GGA-PBEsol predicts that ZrSnO4 (space group P21/c) has a volume of 11.4 Å³/atom.
PET-OMat-S (machine-learned potential) predicts that fluorite-type VH2 has a volume of 6.2 Å³/atom. In the lab, it shows a volume of 6.49 Å³/atom (diffraction).
r2SCAN+rVV10 gives CuAc2O4 (space group I4/mmm) a volume of 14.4 Å³/atom.
r²SCAN predicts that AlTi (space group I4_1/amd) has a volume of 16.2 Å³/atom.
r2SCAN+U predicts that CoSr3O5 (space group P6_3mc) has a volume of 16.7 Å³/atom.
r2SCAN+U predicts that WCrRa2O6 (space group I4/mmm) has a volume of 14.5 Å³/atom.
r²SCAN gives AlPt (space group P6_3/mmc) a volume of 16.6 Å³/atom.
GGA-PBEsol gives rock-salt PbSe (space group Fm-3m) ([001] axis strained uniaxially by +1.5%) a volume of 28.7 Å³/atom. In experiments on unstrained PbSe (Fm-3m), the volume is 28.67 Å³/atom (298 K, diffraction).
r²SCAN gives Ca4P2Se (space group I-42d) a volume of 24.1 Å³/atom.
PET-OMat-S (machine-learned potential) predicts that alpha-AlF3 (space group R-3c) (+3% biaxial strain parallel to (0001)) (remark: doubtful) has a volume of 12.2 Å³/atom. In experiments on unstrained AlF3 (R-3c), the volume is 10.90 Å³/atom (diffraction).
GGA-PBE predicts that Cu2NaGe (space group R-3m) has a volume of 20.0 Å³/atom.
r²SCAN gives CuMn4Rb3P4 (space group Amm2) a volume of 22.3 Å³/atom.
r2SCAN+U gives BaCo2O4 (space group P21/m) a volume of 12.3 Å³/atom.
r²SCAN gives ZnZr2B2 (space group P6_3/mmc) a volume of 14.1 Å³/atom.
r2SCAN+SOC gives C15 Rh2La a volume of 18.7 Å³/atom. Experiment gives it a volume of 18.63 Å³/atom (diffraction).
r²SCAN predicts that CuPd6Y2Lu7 (space group C2/m) has a volume of 22.4 Å³/atom.
r²SCAN gives VH2BO5 (space group P-1) a volume of 9.2 Å³/atom.
SevenNet-l3i5+D3(BJ) (machine-learned potential) gives HfTiMg2O6 (space group R3) a volume of 10.9 Å³/atom.
r²SCAN gives Mg3Cd (space group P63/mmc) a volume of 21.4 Å³/atom.
GGA-PBE predicts that Pt3Rb2Se4 (space group Fmmm) has a volume of 29.2 Å³/atom.
r2SCAN+rVV10 predicts that Ga2InSe3 (space group C2/m) has a volume of 26.4 Å³/atom.
r²SCAN predicts that LiInAlP2 (space group R-3m) has a volume of 20.8 Å³/atom.
r²SCAN gives La3B2N4 (space group Immm) a volume of 14.2 Å³/atom.
r2SCAN+U predicts that MnSO4 (space group C222_1) has a volume of 13.0 Å³/atom. When MnSO4 (Cmcm) is measured, the volume is 12.09 Å³/atom (diffraction).